The atomic electron affinity of cobalt (Co) is 0.66 eV.

Nickel (Ni)'s atomic electron affinity is 1.16 eV.

The atomic electron affinity of copper (Cu) is 1.24 eV.

What is the atomic electron affinity of zinc (Zn)? It is zero or negative, since the atom doesn't bind an extra electron.

The atomic electron affinity of the gallium (Ga) atom is 0.30 eV.

In the gas phase, germanium (Ge) has an atomic electron affinity of 1.23 eV as a free atom.